Calculated properties

C8H9NO2 (P21/c) | r2SCAN+rVV10 | mh* (∥ b) 1.5 m0 | hole effective mass along a direction 21° from [10−1] 16 m0
HfGeO4 (I41/a), +2.4% biaxial strain in the (001) plane | DFT (r2SCAN) | lowest optical phonon frequency at Γ (imaginary shown as negative) 138.6 1/cm | relative permittivity εr (electronic contribution, averaged over directions) 4.405 | isotropically averaged refractive index n(λ → ∞) 2.099 | birefringence (ne − no) -0.073
VTi5N6 (C2/m, #12) | DFT (r2SCAN) | C44 217 GPa | C55 211 GPa | C66 195 GPa | C15 -23.2 GPa | C25 21.8 GPa | C35 -1.6 GPa
Cu9ZnAl2 (P4/mmm) | DFT (r2SCAN) | ωp 8.17 eV | RMS Fermi velocity 10.3 ×10⁵ m/s | ρ·λ 7.82 ×10⁻¹⁶ Ω m² | ħω_p,min 7.86 eV | maximum Drude plasma frequency 8.32 eV | product of resistivity and electron mean free path along the most favourable axis 7.48 ×10⁻¹⁶ Ω m²
Ga8As7P (F-43m), interstitial H | hybrid DFT (HSE06) | trap level Et − Ev (-1/+1) 1.02 eV | trap depth Ec − Et (-1/+1) 0.47 eV
Mg4NCl5 (C2/m, #12) | r2SCAN+rVV10 | enthalpy of formation -1.88 eV/atom
Ba4Zr3O10 (I4/mmm), at 300 K | DFT (r2SCAN) | lattice thermal conductivity along the a axis 3.5 W m-1 K-1 | κL along b 3.5 W m-1 K-1 | lattice part of the thermal conductivity along c 2.0 W m-1 K-1
ZrTiGe (P-62m) | DFT (r2SCAN) | DOS at the Fermi level 0.55 per eV per atom
PbTl4Se3 (I4/mcm, #140) | r2SCAN+rVV10 | hull distance 8 meV atom⁻¹ | cohesive energy Ec 3.06 eV/atom | mass per unit volume 9.27 g/cm3 | SOC-corrected formation energy -0.402 eV/atom [experiment: PbTl4Se3 (tetragonal, P4/ncc): density = 9.05 g/cm³ (experimental density)]
Sn2Pd8Sb (Immm, #71) | DFT (r2SCAN) | ratio of absorption cross-section to particle volume for a small sphere suspended in water at wavelengths of 400 to 700 nm 23 μm²/μm³ | ratio of absorption cross-section to particle volume for a small sphere suspended in water at wavelengths of 700 to 1350 nm 5.1 μm²/μm³
Al3AsTe3 (Cm, #8), calculated at 300 K | r2SCAN+rVV10 | median speed of the phonons responsible for heat conduction along the easiest heat-flow direction 1.4 km s⁻¹ | τ_median of heat carriers along the axis of largest κ 24 ps
Ca5Pd2 (C2/c) | DFT (r2SCAN) | superconducting transition temperature for μ* = 0.10 0.00 K | superconducting transition temperature for μ* = 0.16 0.00 K
Co2CaAs2 (I4/mmm, #139) | DFT (r2SCAN) | μ_Co 0.86 μB [experiment: ordered moment = 0.37 μB (for Co, 10 K, saturation magnetisation)]
modderite (CoAs) | r2SCAN, Reuss's bound at 300 K | bulk modulus (Reuss bound) at 300 K calculated with r²SCAN 150.4 GPa [experiment: bulk modulus = 123 GPa (MnP-type orthorhombic, high-pressure diffraction)]
Ga2CuPt4Y (R-3m, #166) | DFT (r2SCAN) | enthalpy of formation -0.76 eV/atom
SrMn(BO3)2 (R-3) | r2SCAN+U and HSE06 | static dielectric constant 10.1